{"formula": "LiMgVO₄", "sg": "I4̄, no. 82", "xc": "r2SCAN+U", "calculated band gap E_g [eV]": 4.15, "measured": "LiMgVO4 (Cmcm): band gap 3.43 eV (powder, UV-Vis diffuse reflectance)"}
{"formula": "CsAgTe", "sg": "P6₃/mmc, no. 194", "xc": "an optimally tuned hybrid with spin-orbit coupling", "calculated band gap E_g [eV]": 1.85}
{"formula": "CuBe18BSe16S4", "sg": "P-42m", "xc": "HSE", "calculated band gap E_g [eV]": 3.19}
{"formula": "TaPd₃Si₅", "sg": "Imm2, no. 44", "xc": "HSE", "calculated band gap E_g [eV]": 0.00}
{"formula": "ordered Ga₀.₈Al₀.₂As₀.₆Sb₀.₄", "sg": "Imm2, no. 44", "xc": "GGA-PBEsol", "calculated band gap E_g [eV]": 0.19}
{"formula": "ordered ZnSe₀.₂₅S₀.₅Te₀.₂₅", "sg": "I4̄, no. 82", "xc": "HISS+SOC", "calculated band gap E_g [eV]": 2.85}
{"formula": "Ba₂InSbSe₅", "sg": "Cmc2₁, no. 36", "case": "lattice parameters and atomic positions from r2SCAN+rVV10", "xc": "r2SCANh", "calculated band gap E_g [eV]": 1.59, "measured": "band gap 1.92 eV (powder)"}
{"formula": "ordered HfPtZn₀.₇₅Cd₀.₂₅", "sg": "P1̄, no. 2", "case": "biaxial ε_∥ = +2.4%, (010) plane", "xc": "SCAN+rVV10", "calculated band gap E_g [eV]": 0.00}
{"formula": "In2Ga2PSb3", "sg": "R3m", "xc": "HSE", "calculated band gap E_g [eV]": 0.00}
{"formula": "PrCrO4Cl", "sg": "C2/m", "xc": "r²SCAN", "remark": "4f levels left out", "calculated band gap E_g [eV]": 1.90}
{"formula": "Ba₂PtAu₆Bi", "sg": "C2/m, no. 12", "xc": "r²SCAN", "calculated band gap E_g [eV]": 0.00}
{"formula": "NiV", "sg": "Pm3̄m, no. 221", "xc": "HSEsol", "calculated band gap E_g [eV]": 0.00}
{"formula": "ZrCrGe", "sg": "I4/mmm", "xc": "PBEsol+DMFT", "remark": "not the ground state", "calculated band gap E_g [eV]": 0.00}
{"formula": "Zr₃WN₄", "sg": "Pmm2, no. 25", "xc": "HSE", "calculated band gap E_g [eV]": 0.00}
{"formula": "Y11Ir5O28", "sg": "P1", "xc": "HSE", "calculated band gap E_g [eV]": 0.35}
{"formula": "ordered GeTe₀.₂₅Se₀.₇₅", "sg": "R3m, no. 160", "xc": "GW (G0W0 from HSE06)", "calculated band gap E_g [eV]": 0.43}
{"formula": "AuCu₃Zn₄", "sg": "P4/mmm, no. 123", "xc": "DFT-LDA", "calculated band gap E_g [eV]": 0.00}
{"formula": "Ge₂Ta₂O₇", "sg": "Cmc2₁, no. 36", "xc": "r²SCAN", "calculated band gap E_g [eV]": 2.27}
{"formula": "HfRh₃", "sg": "Pm3̄m, no. 221", "xc": "TM", "calculated band gap E_g [eV]": 0.00, "measured": "band gap 0 eV (Cu3Au type, a metal, no gap)"}
{"formula": "Y6PdBi2", "sg": "P-62m", "xc": "r2SCAN+rVV10", "calculated band gap E_g [eV]": 0.00}
{"formula": "α-phosphorus sesquisulfide", "xc": "OFR2", "calculated band gap E_g [eV]": 2.50}
{"formula": "Co₁₃Ni₁₆", "sg": "I4̄3m, no. 217", "xc": "r²SCAN", "calculated band gap E_g [eV]": 0.00}
{"formula": "FeCoPt₆", "sg": "P4/mmm, no. 123", "xc": "r²SCAN", "calculated band gap E_g [eV]": 0.00}
{"formula": "Mg3Pd4Cu", "sg": "R-3m", "xc": "r²SCAN", "calculated band gap E_g [eV]": 0.00}
{"formula": "ScCr5", "sg": "C2/m", "case": "on the lattice of ScMo5", "xc": "r²SCAN", "remark": "doubtful", "calculated band gap E_g [eV]": 0.00}
{"formula": "Eu3In2P4", "sg": "Pnnm", "xc": "HSE06+D3", "calculated band gap E_g [eV]": 0.23, "measured": "band gap 0.5 eV (approximate, from Eg/2kT fit over 130-300 K, resistivity vs temperature)"}
{"formula": "Na₂BaMn(PO₄)₂", "sg": "P3̄m1, no. 164", "xc": "HSE", "calculated band gap E_g [eV]": 5.42}
{"formula": "KCd₂AcF₈", "sg": "I4̄m2, no. 119", "xc": "r²SCAN", "calculated band gap E_g [eV]": 4.97}
{"formula": "WPt3In2", "sg": "P4/mmm", "case": "on the lattice of WNi3In2", "xc": "LAK", "calculated band gap E_g [eV]": 0.00}
{"formula": "ZrTi₂O₆", "sg": "Cm, no. 8", "xc": "HSE", "calculated band gap E_g [eV]": 4.68}
{"formula": "BaFe₂Sb₄O₁₄", "sg": "C2/c, no. 15", "xc": "r²SCAN", "calculated band gap E_g [eV]": 0.46}
{"formula": "LaHo3S6", "sg": "P21/m", "xc": "HSE", "remark": "4f levels left out", "calculated band gap E_g [eV]": 1.82}